First-principles data

1. Li4(OH)3Br [P21/m]: r²SCAN volume 11.9 Å³ per atom [experiment: volume = 12.19 Å³/atom (diffraction)]
2. sinoite (Si2N2O), (P_Si–Al_Si) defect complex: HSE06 metastable E(0/-1) - E_VBM 6.21 eV, metastable E_CBM - E(0/-1) 0.39 eV, metastable E(-1/-2) - E_VBM 4.59 eV, metastable E_CBM - E(-1/-2) 2.02 eV
3. RbFeSeS [Immm]: HSE06 computed E_g^dir 2.49 eV
4. RbHgBrF2 [P21/m]: r2SCAN+rVV10 Bader volume averaged over Rb sites 26.6 Å³, Bader volume averaged over Hg sites 21.4 Å³, Bader volume averaged over Br sites 37.2 Å³, Bader volume averaged over F sites 15.2 Å³
5. Mg2Ge2As3P [C2]: r2SCAN with spin–orbit coupling σ/τ (undoped, 900 K) 0.0010 ×10¹⁸ per Ω m s
6. V4Cu5O12 [C2/c]: PBEsol (remark: doubtful) formation energy from the elements -1.60 eV per atom
7. RhGeS [P21]: r²SCAN ε_∞ 20.8, ionic contribution to the dielectric constant 7.04, refractive index 4.56, birefringence δ 0.123, sub-bandgap reflectance 0.410, clamped-ion polarisability 10.2 Å³ per formula unit
8. ScCoNi2Ga4 [R-3m]: r²SCAN unscreened plasma energy of the conduction electrons 4.51 eV, minimum Drude plasma frequency over polarization directions 2.77 eV, position of the lowest plasmon resonance 16.31 eV, plasmonic quality factor −ε_1/ε_2 at 633 nm 0.09, solar absorptance of an opaque sample 42 %, luminous transmittance T_lum for a 10 nm thin film 31 %
9. Zr2SiAsSe2 [P-4m2]: r2SCAN+rVV10 band center ε_4p − E_F of occupied As states -4.85 eV, Se 4p orbital occupancy per atom 4.5, band center ε_4p − E_F of occupied Se states -4.40 eV
10. Ba2CaWO6 [C2/m]: r²SCAN d_NN(W–O) 1.93 angstrom, d_NN(Ca–O) 2.29 angstrom, d_NN(Ba–O) 2.77 angstrom
11. Ir2Ni8Zn [C2/m]: SevenNet-0 (machine-learned potential) lowest zone-center optical phonon frequency (negative if imaginary) 94.25 cm^-1
12. CdTe [P42/mnm]: r2SCAN+D3(BJ)-ATM+SOC computed minimum direct energy gap 1.037 eV [experiment: CdTe (cubic, F-43m): band gap = 1.44 eV (direct)]
13. SrPbSb2O8 [P-1]: HSE06 computed E_g^dir 1.78 eV
14. GaAl2As3 [Immm]: PBEsol bulk modulus 86 GPa
15. C3H9Li2NO7S [P-1]: r2SCAN with spin–orbit coupling spin splitting of the valence band 0.00 meV, spin-splitting parameter α of the valence band 0.00 eV Å, conduction band spin-splitting energy 0.00 meV, spin-splitting strength α in the conduction band 0.00 eV Å
16. KFeH4P4O14 [P-1]: r2SCAN+U+rVV10 mean net atomic charge of K from Bader analysis 0.90 e, mean net atomic charge of Fe from Bader analysis 2.08 e, mean net atomic charge of H from Bader analysis 0.68 e, mean net atomic charge of P from Bader analysis 3.89 e, mean net atomic charge of O from Bader analysis -1.52 e
17. SrBiSbO6 [P-31c]: r²SCAN in-plane (ab) electron effective mass 0.44 m₀, effective electron mass in the c direction 0.74 m₀
18. CoPS3 [C2/m]: PBE+U volume 22.8 Å³ per atom
19. RbLi2InBr6 [R-3]: PET-MAD-S 1.6 (machine-learned potential) formation energy from the elements -1.64 eV per atom
20. Ti3RuCN3 [P4mm]: PBEsol formation energy from the elements -1.10 eV per atom
21. Ag2MgSnSe4 [I-4], holes: HSE06 with spin–orbit coupling maximum PF/τ at room temperature 7.9 ×10¹⁰ W/(m K² s), maximum PF/τ at 600 K 24 ×10¹⁰ W/(m K² s), maximum PF/τ at 900 K 40 ×10¹⁰ W/(m K² s)
22. LiCoP2O7 [P21]: r2SCAN+U electron effective mass m_e* along the a direction 2.2 m₀
23. MnRuP [Pnma]: r²SCAN PDOS(E_F) of manganese 3d orbitals per eV per atom of Mn 0.057, PDOS(E_F) of ruthenium 4d orbitals per eV per atom of Ru 0.067, PDOS(E_F) of phosphorus 3p orbitals per eV per atom of P 0.024
24. weberite-type Y3TaO7 [C2221]: r²SCAN refractive index for polarisation parallel to the a-axis 2.059, index of refraction for b-polarized light 2.059, refractive index for light polarized along the c axis 2.023
25. Sc2VB5 [Cmcm]: r²SCAN formation energy from the elements -0.83 eV per atom
26. Y5Ir2In4 [Pbam], (010) surface, ending in In over Y and, on the other side, ending in Y over In: r²SCAN surface energy averaged over both terminations 1.16 J m-2, directionally averaged mean tensile surface stress f 0.8 N/m
27. MgCo8 [I4/mmm]: r²SCAN volume 11.4 Å³ per atom
28. SrRuF6 [C2]: r²SCAN largest on-site spin moment (sphere-integrated) 1.16 μB
29. C18H15Cl2NO3 [P-1]: r2SCAN+rVV10 shifted to the HSE06 gap n (λ = 589 nm, E at 38° to c) 1.68, RI at 589 nm (vibration direction 30° from b) 1.81, refractive index n at 44° from [100] (λ = 589 nm) 2.01
30. CuCNS [P63mc]: r²SCAN formation energy from the elements 0.08 eV per atom
31. Sr4Pt3Bi8 [P-4m2]: r2SCAN+rVV10 unscreened plasma energy of the conduction electrons 4.76 eV, minimum Drude plasma frequency over polarization directions 1.20 eV, position of the lowest plasmon resonance 12.26 eV, plasmonic quality factor −ε_1/ε_2 at 633 nm 1.3, solar absorptance of an opaque sample 35 %, luminous transmittance T_lum for a 10 nm thin film 54 %
32. TaW8 [I4/mmm]: vdW-DF-cx volume 15.9 Å³ per atom